Calculations on CsTl2MgF5 (space group Immm) with DFT (r2SCAN) yield a cesium 5p occupation number per atom of 5.9, a DOS-weighted average of E − E_VBM over occupied Cs 5p states of -5.78 eV, a thallium 6s occupation number per atom of 1.8, a DOS-weighted average of E − E_VBM over occupied Tl 6s states of -2.15 eV, a thallium 6p occupation number per atom of 0.5 and a DOS-weighted average of E − E_VBM over occupied Tl 6p states of -2.62 eV.

Calculations on EuPd (space group Cmcm, orthorhombic) with optPBE-vdW (remark: doubtful: it includes the strain energy of another functional's geometry) yield an E_f of -0.8 eV atom⁻¹.

With MS0, we obtain for dimagnesium silicate (Mg2SiO4) (space group Cmc21, orthorhombic) an atomic volume of 9 Å³/atom. In experiments on Mg2SiO4 (Pnma), the volume is 10.37 Å³/atom (295 K, diffraction).

Calculations on the (1 0 0) face of SrCaZnAsP (space group Cmc21, orthorhombic) (top layer SrCaZnAsP, then SrCaZnAsP, from the bulk band edges) with DFT (r2SCAN) yield an E_vac − E_VBM of 3.9 eV.

Calculations on TiMn2Pt3 (space group Cmmm, orthorhombic) with r2SCAN + SOC yield a magnetocrystalline anisotropy constant of 6.91 MJ/m³, a magnetic anisotropy energy (MAE) of 1.9 meV per magnetic atom and a spin contribution to the magnetization of 0.17 T.

With HSE06 + SOC, we obtain for the InP/In0.75Ga0.25As0.3125P0.6875 interface grown on InP(001) a CBM of In0.75Ga0.25As0.3125P0.6875 relative to InP of -0.099 eV, a VBM of InP relative to In0.75Ga0.25As0.3125P0.6875 of -0.194 eV, a calculated energy gap of InP of 1.384 eV and a calculated energy gap of In0.75Ga0.25As0.3125P0.6875 of 1.091 eV.

With DFT (r2SCAN), we obtain for Ta3Mo2Fe (space group P4/mmm, tetragonal) a shear modulus of elasticity of 82.6 GPa, a Young's modulus E of 221 GPa, a negative ratio of transverse to axial strain of 0.34, a density of 13.7 g cm⁻³, a bulk modulus of elasticity of 225 GPa and a universal elastic anisotropy (AU) of 0.45.

With rVV10, we obtain for CH4N2Se (space group P-421m, tetragonal) (biaxial ε∥ = +2%, (001) plane) an atomic volume of 14 Å³/atom.

With hybrid DFT (HSE06), we obtain for TlAmTe2 (space group R-3m, rhombohedral) a calculated band gap of 0.3 eV.

Calculations on nickel digermanide (NiGe2) (space group Fm-3m, cubic) with PBEsol+DMFT yield a largest local d moment surviving at long times in the paramagnet of 0.042 Bohr magnetons, a highest instantaneous on-site magnetic moment of the d electrons of 0.985 Bohr magnetons and a mass enhancement m*/m of 1.103.

With time-dependent r2SCAN, we obtain for SrIr3B2 (space group P6/mmm) a main peak position of the TDDFT energy-loss function of 30.9 eV.

Calculations on Mg10Si3O14(OH)4 (space group Pnn2, orthorhombic) with DFT-PBEsol yield an elastic constant C33 of 272 GPa, an elastic constant C44 of 85.9 GPa and an elastic constant C66 of 85.4 GPa.

Calculations on the Cmcm Pd3Te2 (010)/F-43m TiNiSn (110) interface with r2SCAN+rVV10 yield a shortest nearest-neighbour distance across the interface of 2.50 Å and an interfacial dipole shift of 0.64 eV.

With r2SCAN+rVV10, we obtain for caesium hexachloroplumbate(IV) (Cs2PbCl6) (space group Fm-3m, cubic) a DOS-weighted average of E − E_VBM over occupied Cl 3p states of -0.98 eV.

With r2SCAN+rVV10, we obtain for LaBr2F (space group R3m, rhombohedral) an atomic volume of 27 Å³/atom.

Calculations on barium hexafluoroplatinate(IV) (BaPtF6) (space group R-3m, rhombohedral) with DFT (LDA) yield a lowest optical phonon frequency at Γ (imaginary shown as negative) of -87.51 cm-1.

With r2SCAN+rVV10, we obtain for Tl3ZrSb3S8 (space group R-3m, rhombohedral) a ΔE(VB1–VB2) of 0.02 eV.

Calculations on v_O in calcium monoaluminate (CaAl2O4) (space group P21/c, monoclinic) (Wyckoff position 4e at (0.49, 0.66, 0.56)) with r2SCAN with HSE06 band edges (remark: further charges may be stable) yield a trap level Et − Ev (+2/0) of 3.82 eV and a trap depth Ec − Et (+2/0) of 2.44 eV.

With DFT (r2SCAN), we obtain for the Cl_O–v_O pair in baddeleyite (zirconium oxide) a metastable trap level Et − Ev (+4/+3) of -0.55 eV.

With r2SCAN+rVV10, we obtain for Ra2AgCl6 (space group P21/c) an atomic volume of 30 Å³/atom.

With r2SCAN + SOC, we obtain for Sc3CoCu2 (space group Cmmm, orthorhombic) an orbital moment of Co for c-axis magnetisation of 0.046 Bohr magnetons, an orbital moment of Cu for c-axis magnetisation of -0.002 Bohr magnetons, an orbital magnetic moment of cobalt with spins along the b axis of 0.044 Bohr magnetons and an orbital magnetic moment of copper with spins along the b axis of -0.001 Bohr magnetons.

With r2SCAN+rVV10, we obtain for C22H16Cd2N6O8 (space group P-1, triclinic) a main component Vzz of the EFG tensor at Cd of -6.16 ×10²¹ V/m² and a quadrupole asymmetry parameter for cadmium of 0.42.

With DFT (r2SCAN), we obtain for SrAg2 (space group Imma, orthorhombic) a F_vib(50 K) of 15 meV/atom, a F_vib(100 K) of 7 meV/atom, a F_vib(200 K) of -25 meV/atom, a F_vib(298 K) of -69 meV/atom, a F_vib(600 K) of -247 meV/atom and a F_vib(1000 K) of -545 meV/atom.

Calculations on bismuth antimonide (BiSb) (space group Imm2, orthorhombic) with hybrid DFT (HSE06) yield a bandgap calculated with spin–orbit coupling (SOC) of 0.00 eV.

With DFT (r2SCAN), we obtain for Ta5C3P2 (space group R-3m, rhombohedral) (-1.5% uniaxial deformation along [0001]) a unit-cell edge length a of 3.250 Å, a cell length c of 42.11 Å, a density of 12.97 g cm⁻³, a nearest-neighbor distance averaged over all atoms of 2.285 Å, a shortest P–neighbor distance in the first coordination shell of 2.527 Å and a longest center-to-vertex distance in the P coordination polyhedron of 2.542 Å.

With DFT (r2SCAN), we obtain for Th2Mn3Si (space group R-3m) (remark: the magnetic order is undecided) a net magnetization of 0.0 μB per atom.

With DFT (r2SCAN), we obtain for LiCaCd2F8 (space group Pmmm, orthorhombic) an E_f of -2.7 eV atom⁻¹.

Calculations on SrCu2SbAs (space group P4/nmm, tetragonal) with DFT (r2SCAN) yield an average Bader volume of Sr of 18.6 Å³, an average Bader volume of Cu of 15.5 Å³, an average Bader volume of Sb of 30.2 Å³ and an average Bader volume of As of 22.8 Å³.

Calculations on Ba6N3Te (space group P21/m, monoclinic) with r2SCAN+rVV10 yield a net magnetization of 0.0 μB per atom.

Calculations on Sr2Ca2Ni3C5 (space group C2/m, monoclinic) with DFT (r2SCAN) yield a worst-axis resistivity scaling figure of merit ρ0 × λ of 250 ×10⁻¹⁶ Ω m².

Calculations on the (1 0 0) face of Ta2WTiC4 (space group I-4m2, tetragonal) (11.0 Å thick film) with r2SCAN+SOC yield an electron work function of 3.7 eV.

With DFT-PBEsol, we obtain for GaBP2 (space group P3m1) a lowest optical phonon frequency at Γ (imaginary shown as negative) of 114.3 cm-1.